Computed values

Compound; Symmetry; Case; Functional; Mean atomic volume [Å^3/atom]; experiment
cubic CdBaNaSb; F-43m; -; GGA-PBEsol; 31.2; -
rhombohedral RuCo2VTaTiCaSb4; R3m; -; r²SCAN; 19.9; -
trigonal TaTlCsCl6; P3m1; +3% (0001) biaxial strain; r²SCAN-L; 29.7; -
Sc2Ga3; Immm; +0.5% biaxial strain in the (100) plane; r²SCAN; 18.8; -
cubic WVTi2; F-43m; -; r²SCAN; 15.7; -
cubic BiCo4In4Sb3; P-43m; -; r²SCAN+SOC; 19.8; -
TaVW2C3; R3m; -; GGA-PBEsol; 11.0; -
monoclinic NbYO4; -; -; GGA-PBEsol; 12.1; volume 12.36 Å³/atom (diffraction)
Sr3Sc2O7; I4/mmm; +0.75% biaxial strain in the (001) plane; SOGGA; 14.4; -
Pb4CdSe3Te2; R-3m; -; r²SCAN+rVV10; 29.5; -
rhombohedral Te2P2Se; R-3m; -; HSE06+D3; 23.6; -
Zr2Se; P4/nmm; -; r²SCAN+rVV10; 21.3; Zr2Se (Pnnm): volume 19.98 Å³/atom (diffraction)